First-principles data

Task: estimate the r²SCAN+U result for Ti3FeO8 [Cmmm, No. 65].
Answer: atomic volume 10 Å3/atom

Task: estimate the r²SCAN+D3 result for PSF3 [P21/c].
Answer: atomic volume 18 Å3/atom

Q: What does DFT-r2SCAN give for NiLi3H6 [Fm-3m, No. 225]?
A: The atomic volume is 7 Å3/atom.

Task: estimate the PBE+rVV10L result for ZnMgO2 [P-4m2, No. 115] (-1% biaxial strain in the (100) plane).
Answer: atomic volume 12 Å3/atom

Q: What does DFT-r2SCAN give for CoRb2O3 [C2/m, No. 12]?
A: The atomic volume is 19 Å3/atom.

Q: What does DFT-r2SCAN give for Al3Tc3Ge2Si [C2, No. 5]?
A: The atomic volume is 14 Å3/atom.

Q: What does DFT-PBEsol give for fluorite-type PtGa2 [Fm-3m] (-2% biaxial strain in the (110) plane)?
A: The atomic volume is 17 Å3/atom.
In the lab, unstrained PtGa2 (Fm-3m) shows a volume of 17.21 Å³/atom (diffraction).

Task: estimate the DFT (LDA) result for zinc-blende GaP [F-43m] (-0.5% biaxial strain in the (001) plane).
Answer: atomic volume 20 Å3/atom
In experiments on unstrained GaP (F-43m), the volume is 20.24 Å³/atom (diffraction).

Q: What does DFT-PBEsol give for Ru2LuSi2 [I4/mmm, No. 139]?
A: The atomic volume is 16 Å3/atom.
Measurements on Ru2LuSi2 (I4/mmm) find a volume of 16.11 Å³/atom (diffraction).

Q: What does DFT-r2SCAN give for Li2Dy2O9P2 [I-42m, No. 121]?
A: The atomic volume is 12 Å3/atom.

Q: What does BLYP give for CaCN2 [R-3m, No. 166]?
A: The atomic volume is 15 Å3/atom.
In the lab, it shows a volume of 14.54 Å³/atom (diffraction).

Task: estimate the HSE06+D3 result for Bi3NaO4Cl2 [Amm2, No. 38].
Answer: atomic volume 18 Å3/atom